First-principles data

Q: What does DFT-r2SCAN give for orthorhombic Y2CuO4 in #64?
A: The energy above hull is 19 meV/atom, the cohesive energy is 6.32 eV/atom and the density is 5.80 g/cm³.

Q: What does r²SCAN+rVV10 give for triclinic (NH4)2Nd2(CO3)(C2O4)3·2H2O in #2 (remark: 4f levels left out)?
A: The energy above hull is 29 meV/atom and the density is 2.90 g/cm³.

Task: estimate the r²SCAN+U+rVV10 result for tetragonal Cs2CrSnCl6 in #139.
Answer: energy above hull 31 meV/atom, density 3.68 g/cm³ and formation energy with spin-orbit coupling -1.702 eV/atom

Task: estimate the DFT-r2SCAN result for tetragonal BaAg2O2 in #141.
Answer: energy above hull 17 meV/atom, cohesive energy 3.97 eV/atom and density 6.90 g/cm³

Q: What does r²SCAN+rVV10 give for AgPdBr4 in C2/c?
A: The energy above hull is 28 meV/atom, the cohesive energy is 2.61 eV/atom and the density is 5.73 g/cm³.

When NaTaO3 (orthorhombic perovskite, Pnma) is measured, the formation enthalpy is -1378 kJ/mol, or -2.856 eV/atom (powder, 298 K, oxide melt solution calorimetry with thermochemical cycle). When NaTaO3 (perovskite type, Pnma) is measured, the density is 7.119 g/cm³ (X-ray cell volume).
Q: What does DFT-r2SCAN give for NaTaO3 in Cmcm?
A: The energy above hull is 0.0 meV/atom, the cohesive energy is 6.41 eV/atom, the density is 7.11 g/cm³ and the formation energy with spin-orbit coupling is -2.893 eV/atom.

Task: estimate the r²SCAN+rVV10 result for triclinic C10H13N2O7Re in #2.
Answer: energy above hull 136 meV/atom, cohesive energy 4.96 eV/atom, density 2.45 g/cm³ and formation energy with spin-orbit coupling -0.563 eV/atom

Task: estimate the r²SCAN+U+rVV10 result for CsKFe2Br8 in P-1.
Answer: energy above hull 36 meV/atom and density 3.45 g/cm³

Q: What does DFT-r2SCAN give for monoclinic K2Sb4O7 in #15?
A: The energy above hull is 19 meV/atom, the cohesive energy is 4.00 eV/atom, the density is 4.23 g/cm³ and the formation energy with spin-orbit coupling is -1.545 eV/atom.

Task: estimate the DFT-r2SCAN result for cubic Ra2CmSbO6 in #225.
Answer: energy above hull 0.0 meV/atom, cohesive energy 5.40 eV/atom, density 9.43 g/cm³, net moment 0.00 μB per formula unit and formation energy with spin-orbit coupling -2.761 eV/atom

Task: estimate the r²SCAN+rVV10 result for monoclinic Tl3Nd2ErSe6 in #12 (remark: 4f levels left out).
Answer: energy above hull 4 meV/atom, density 7.23 g/cm³ and formation energy with spin-orbit coupling -1.552 eV/atom

Task: estimate the DFT-r2SCAN result for chalcopyrite NaPN2 in #122.
Answer: energy above hull 0.0 meV/atom, cohesive energy 4.31 eV/atom and density 3.17 g/cm³

Task: estimate the DFT-r2SCAN result for tetragonal K4IrO5 in #79.
Answer: energy above hull 22 meV/atom, cohesive energy 3.82 eV/atom, density 4.09 g/cm³ and formation energy with spin-orbit coupling -1.352 eV/atom

Task: estimate the DFT-r2SCAN result for trigonal RbK2Gd(PO4)2 in #164.
Answer: energy above hull 11 meV/atom, cohesive energy 5.35 eV/atom and density 3.89 g/cm³

Task: estimate the r²SCAN+U result for monoclinic CrP3O9 in #9.
Answer: energy above hull 9 meV/atom and density 3.04 g/cm³

Q: What does DFT-r2SCAN give for rhombohedral Li6OsO6 in #148?
A: The energy above hull is 0.0 meV/atom, the cohesive energy is 4.54 eV/atom, the density is 4.52 g/cm³ and the formation energy with spin-orbit coupling is -1.879 eV/atom.